Reported measurements

Experiments find that BaSnO3 (Pm-3m, doped, cubic perovskite, 300 K) has an electron mass of 0.19 m_e.